First-principles data

Q: What does HSE06+SOC give for conduction-band electrons in layered α-LiAlO2?
A: The maximum S²σ/τ at 300 K is 3.1 ×10¹⁰ W/(m K² s), the maximum S²σ/τ at 600 K is 8.6 ×10¹⁰ W/(m K² s) and the maximum S²σ/τ at 900 K is 16 ×10¹⁰ W/(m K² s).

Q: What does r²SCAN give for TiFeIr6 (P4/mmm)?
A: The bulk modulus is 315 GPa.

Q: What does r²SCAN give for the NbNi4P16(110) surface (C2/c, no. 15) (outermost layer NiP2, subsurface 2 P)?
A: The E_surf is 0.84 J/m².

Q: What does r²SCAN give for Zr5AlSn2 (I4/mcm, no. 140)?
A: The total ms (with SOC) is 0.73 μB per formula unit.

Q: What does r²SCAN give for the Zr6AlO(21-31) surface (R-3, no. 148)?
A: The workfunction is 4.09 eV.

Task: estimate the r²SCAN result for MgTiIrGa (F-43m, no. 216).
Answer: lowest ω_opt(Γ) (< 0 if imaginary) 154.3 cm⁻¹

Task: estimate the r²SCAN shifted to the HSE06 gap result for mazorite (Ba3(PO4)2).
Answer: RI (long-wavelength limit) 1.74, ε∞ 3.04, index of refraction n for 589 nm light 1.76, Δn (long-wavelength limit) 0.004, birefringence Δn at 589 nm 0.004 and Abbe number (νd) 66
When Ba3(PO4)2 (R-3m) is measured, the refractive index is 1.514 (at 589 nm, least principal value).

Task: estimate the GGA-PBEsol result for CdTeO4 (Pmn21).
Answer: bulk modulus 46 GPa

Q: What does r²SCAN give for MgBe13 (Fm-3c, no. 226)?
A: The interband ε2 at 0.5 eV is 14, the interband ε2 at 0.75 eV is 15, the interband ε2 at 1 eV is 16, the interband ε2 at 1.25 eV is 17, the interband ε2 at 1.5 eV is 25 and the interband ε2 at 2 eV is 33.

Q: What does r²SCAN give for the GeTcO4(111) surface (P21/c, no. 14)?
A: The surface ionization potential (IP) is 6.17 eV.

Task: estimate the r²SCAN result for SrMg4Ga (Cmcm).
Answer: volume-normalised absorption cross-section of a small spherical particle in water over 400–700 nm 14 μm²/μm³ and volume-normalised absorption cross-section of a small spherical particle in water over 700–1350 nm 5.2 μm²/μm³

Task: estimate the r²SCAN with HSE06 band edges result for a vacant In site in chalcopyrite AgInS2 (I-42d, no. 122) (in the growth that favours it most) (remark: further charges may be stable).
Answer: defect formation energy E^f for a mid-gap Fermi level 2.46 eV

Q: What does r²SCAN+rVV10 give for CuRhTe4 (P2/m, no. 10)?
A: The 450 nm reflectance is 55 %, the 550 nm reflectance is 58 %, the 633 nm reflectance is 57 % and the 650 nm reflectance is 57 %.

Task: estimate the r²SCAN result for KH4F5 (I41/a, no. 88).
Answer: first-order pressure coefficient of the electronic gap 110 meV/GPa, calculated band gap volume deformation potential -1.53 eV, calculated logarithmic volume derivative of the minimum direct bandgap -1.54 eV and incompressibility K 14.0 GPa

Task: estimate the GGA-PBEsol result for the HfOsAs(10-10) surface (P-62m, no. 189) (5.6 Å film).
Answer: average nearest-neighbor distance 2.531 Å, geometric slab thickness excluding atomic radii 4.218 Å and minimum distance between any two atoms 2.435 Å

Q: What does r²SCAN+U give for farringtonite-type Co3(PO4)2?
A: The magnetic moment is 0.00 μ_B/atom.

Q: What does r²SCAN give for GdMoC2 (Pnma, no. 62)?
A: The abs(CQ) for Mo is 3.30 MHz and the highest zero-field quadrupole resonance frequency of the Mo nuclei is 0.891 MHz.

Q: What does r²SCAN give for the Mg2HgZn2Te5(100) surface (Imm2, no. 44) (8.9 Å film)?
A: The E_vac − E_CBM is 3.49 eV.

Task: estimate the HSE result for Ba2NdNbO6 (Fm-3m, no. 225) (remark: 4f levels left out).
Answer: calculated band gap 4.45 eV
Experimentally, Ba2NdNbO6 (C2/m) has a band gap of 3.9 eV (nanostructure, UV-visible absorption).

Task: estimate the r²SCAN result for Tl2MnInO6 (P1, no. 1).
Answer: bulk modulus 138 GPa

Q: What does r²SCAN give for the YZr4N6(154) surface (Cmcm, no. 63)?
A: The E_surf is 1.94 J/m².

Q: What does r²SCAN give for Ga3AlAs2Bi2 (Cmm2, no. 35)?
A: The lowest ω_opt(Γ) (< 0 if imaginary) is 46.96 cm⁻¹, the mean κ_lat (T = 300 K) is 14.00 W/(m K) and the isotropic average of the lattice thermal conductivity tensor at 300 K in the absence of isotopic disorder is 14.11 W/(m K).

Q: What does r²SCAN give for Sc4Pt3 (R-3)?
A: The density of states at the Fermi energy including spin-orbit interaction is 0.65 per eV per atom and the binding energy per atom relative to free atoms (SOC included) is 5.63 eV/atom.

Task: estimate the r²SCAN result for Zr3Fe (Pnma, no. 62).
Answer: ⟨q_Bader⟩(Zr) 0.69 e and ⟨q_Bader⟩(Fe) -2.08 e

Task: estimate the r²SCAN result for Ca6MnN5 (P63/mcm).
Answer: heat of formation -1.02 eV/atom

Task: estimate the r²SCAN result for BaIrZn2Sn (P4/mmm, no. 123).
Answer: interband ε2 at 3 eV 16 and interband ε2 at 5 eV 6.4

Task: estimate the r²SCAN+rVV10 result for Ac3AsS5Cl2 (Cc, no. 9).
Answer: volume per atom 27.1 Å³ per atom

Q: What does r²SCAN give for Fe2RhSi (P4mm, no. 99)?
A: The volume per atom is 12.0 Å³ per atom.

Task: estimate the r²SCAN+rVV10 with HSE06 band edges result for Al replacing Mo in 2H-MoS2 (remark: further charges may be stable).
Answer: ZPL of the conduction-band-to-defect transition (initial charge state 0) 1.05 eV, E_rel (e⁻ capture at q = 0) 0.04 eV, free-to-bound emission peak (radiative electron capture, initial q = 0) 1.01 eV and emission bandwidth at 300 K for electron capture by a center of charge 0 0.10 eV

Task: estimate the r²SCAN result for MnNi2Pt9 (P4/mmm, no. 123).
Answer: ⟨q_Bader⟩(Mn) 1.13 e, ⟨q_Bader⟩(Ni) 0.54 e and ⟨q_Bader⟩(Pt) -0.25 e

Task: estimate the r²SCAN result for TiCrGaC (P63mc, no. 186).
Answer: bulk resistivity times mean free path along the axis where the product is largest 68.6 ×10⁻¹⁶ Ω m²

Q: What does M11 give for AlSb2O4Br (P4/mmm, no. 123)?
A: The calculated band gap is 7.24 eV.